HSE06 run on monoclinic Li₂LaNpTe₄ in #10 finished: calculated band gap = 1.49 eV
HSE06 run on SrBiSbO6 in P-31m, random alloy finished: calculated band gap = 3.27 eV
HSE06 run on rhombohedral CdZn₃Se₃Te in #160 finished: calculated band gap = 1.57 eV
r2SCAN run on triclinic Mn₁₃Fe₂ in #2 finished: calculated band gap = 0.00 eV
HSE06 run on monoclinic RbTlIn₂Cl₄ in #10 finished: calculated band gap = 2.71 eV
r2SCAN run on tetragonal SrMg₆Al₂ in #123 finished: calculated band gap = 0.00 eV
r2SCAN run on orthorhombic Cs₄K₂Rb₂Se₃S in #42 finished: calculated band gap = 2.15 eV
r2SCAN run on tetragonal Hf₃Rh₂Pd in #123 finished: calculated band gap = 0.00 eV
N12-SX run on monoclinic Sr₅N₂Se₂ in #12, P = 2 GPa finished: calculated band gap = 1.58 eV
PBE0@PBE run on demicheleite-(Cl) (BiSCl) in Pnma finished: calculated band gap = 3.17 eV; vs measured: band gap 1.9 eV (powder)
HSE06 run on monoclinic RhRuSe₄ in #14 finished: calculated band gap = 0.00 eV
evGW@r²SCAN run on tetragonal MgC₂ in #136 finished: calculated band gap = 5.19 eV
r2SCAN run on hexagonal BaCuZn in #187 finished: calculated band gap = 0.00 eV
WC run on TaCu in Pm-3m finished: calculated band gap = 0.00 eV
HSE06 run on SrTbCuTe3 in Cmcm (remark: 4f levels left out) finished: calculated band gap = 1.16 eV
HSE06 run on PtZnSn in Pnma finished: calculated band gap = 0.00 eV
vdW-DF3-opt2 run on monoclinic KEuSiS₄ in #4 finished: calculated band gap = 0.00 eV; vs measured: band gap 1.72 eV
PBEsol run on cubic CaSiO₃ perovskite in #221, -0.75% biaxial strain parallel to (001) finished: calculated band gap = 4.11 eV
HSE06 run on monoclinic KP₂HS₆ in #15 finished: calculated band gap = 3.24 eV
HSE06 run on Cu3Ni3Te8 in R-3m finished: calculated band gap = 0.00 eV
DD-r²SCANH with spin-orbit coupling run on rhombohedral SrSiF₆ in #166 finished: calculated band gap = 13.98 eV
CAM-B3LYP run on rhombohedral FrKF₂ in #166, -3.6% biaxial strain parallel to (0001) finished: calculated band gap = 10.15 eV
r²SCAN+rVV10 run on tetragonal Ni₂Cu₂Al₃ in #107, (001)-plane biaxial strain: +2.4%, cell clamped out of plane finished: calculated band gap = 0.00 eV
GW (G₀W₀@PBEsol) run on monoclinic Cd₃Zn₂Se₃Te₂ in #8, uniaxial strain ε = -0.75% along [100] finished: calculated band gap = 1.16 eV
r2SCAN run on trigonal K₃NaHg₂F₉ in #164 finished: calculated band gap = 0.00 eV
HSE06 run on trigonal Li₂V₂Se₃S in #156 finished: calculated band gap = 1.23 eV
HSE06 run on trigonal Ta₂VPd₉ in #164 finished: calculated band gap = 0.00 eV
OFR2 run on Pt2Au in I4/mmm finished: calculated band gap = 0.00 eV
HSE06 run on Zr3Ga in P63/mmc finished: calculated band gap = 0.00 eV
r²SCAN0 run on monoclinic CaCuP₂O₇ in #14 finished: calculated band gap = 5.85 eV
r2SCAN run on delafossite CoPdO2 in R-3m finished: calculated band gap = 0.00 eV; vs measured: band gap 0 eV (a metal, no gap)
LDA+SOC run on GaAl3N2As2 in P3m1, on the lattice of GaAl3N2P2 finished: calculated band gap = 0.00 eV